monoclinic RhPd3Sn4 (Pm) by r²SCAN => heat of formation -0.51 eV/atom
orthorhombic Cu5Co6Ga (Cmmm) by GGA-PBEsol => heat of formation 0.12 eV/atom
orthorhombic Ce3Au6Sn5 (Pmmn) by r²SCAN+rVV10 => heat of formation -0.65 eV/atom
NbRu2Cu (P4/mmm) by LAK (remark: doubtful: it includes the strain energy of another functional's geometry) => heat of formation -0.06 eV/atom
tetragonal zinc diarsenide (I41/amd) by r²SCAN+rVV10 => heat of formation -0.12 eV/atom; vs experiment: ZnAs2 (P21/c): formation enthalpy -73.61 kJ/mol (emf of a molten-salt cell)
orthorhombic Ca2TiO4 (Fddd) by r²SCAN => heat of formation -3.34 eV/atom
tetragonal Tl2Cd5Te3F6 (I-4m2) by r²SCAN+rVV10 => heat of formation -1.58 eV/atom
FrKTe2 (P-62m) by r²SCAN+rVV10 => heat of formation -0.96 eV/atom